Simulation summary

When D022 TiAl3 in I4/mmm is calculated with PBEsol, the c13 is 48.83 GPa, the c33 is 227.2 GPa, the c44 is 98.19 GPa, the polycrystalline Poisson's ratio ν (Hill average) is 0.176, the longitudinal wave velocity of the polycrystalline aggregate is 8.261 km/s and the transverse acoustic velocity vT in polycrystalline form is 5.180 km/s. In experiments on TiAl3 (I4/mmm), the C13 is 45.5 GPa (tetragonal, single crystal), the C33 is 217.5 GPa (tetragonal, single crystal), the C44 is 92 GPa (tetragonal, single crystal) and the Poisson's ratio is 0.196 (ultrasonic pulse echo).
We ran PBEsol on Ga₂InP₃ in I4̄m2 and found that its c13 is 57.76 GPa, its c33 is 120.3 GPa, its c44 is 55.60 GPa, its polycrystalline Poisson's ratio ν (Hill average) is 0.263, its HV (empirical estimate) is 6.633 GPa and its longitudinal wave velocity of the polycrystalline aggregate is 5.557 km/s.